BePdSi2Th (I-4m2) / DFT-r2SCAN / cell volume per atom: 16.8 Å³ per atom
Cl3O10Se2Sm5 (C2/m) / DFT-r2SCAN / cell volume per atom: 17.1 Å³ per atom
Zr2FeRu5B2 (P4/mbm) / DFT-r2SCAN / cell volume per atom: 13.2 Å³ per atom
AlCaPt2Sn (P4/nmm) / DFT-r2SCAN / cell volume per atom: 20.3 Å³ per atom
GeMoO2 (R-3m), -2% uniaxial strain parallel to [11-20] / SevenNet-0 (machine-learned potential) / cell volume per atom: 13.7 Å³ per atom
CuIrTi2Zr2 (Pmm2), m/n superlattice, m = 2, n = 2 / DFT-r2SCAN / cell volume per atom: 17.4 Å³ per atom
AgCaCuSi2 (I-4m2), at 4.5 GPa / DFT (LDA) / cell volume per atom: 16.1 Å³ per atom
Mg2N3V (Cmc21) / DFT-r2SCAN / cell volume per atom: 12.0 Å³ per atom
Ag3ScTe5Zr (P21/m) / r2SCAN+rVV10 / cell volume per atom: 26.8 Å³ per atom
Li3PaSe6U2 (C2/m) / DFT-r2SCAN / cell volume per atom: 23.9 Å³ per atom
CsDyTe3Zn (Cmcm) / r2SCAN+rVV10 / cell volume per atom: 35.4 Å³ per atom; vs measured: volume = 35.46 Å³/atom (153 K, diffraction)
Al2As2InP (Pm) / SevenNet-0+D3(BJ) (machine-learned potential) / cell volume per atom: 23.6 Å³ per atom
CuRh6Sc5 (Immm) / DFT-r2SCAN / cell volume per atom: 15.8 Å³ per atom
AlGaMn4N2 (P-6m2) / DFT-r2SCAN (remark: doubtful) / cell volume per atom: 11.6 Å³ per atom
La4IrSe3 (Cmmm) / optB86b-vdW / cell volume per atom: 27.9 Å³ per atom
TiSi3O8 (Cmmm) / DFT-r2SCAN / cell volume per atom: 8.4 Å³ per atom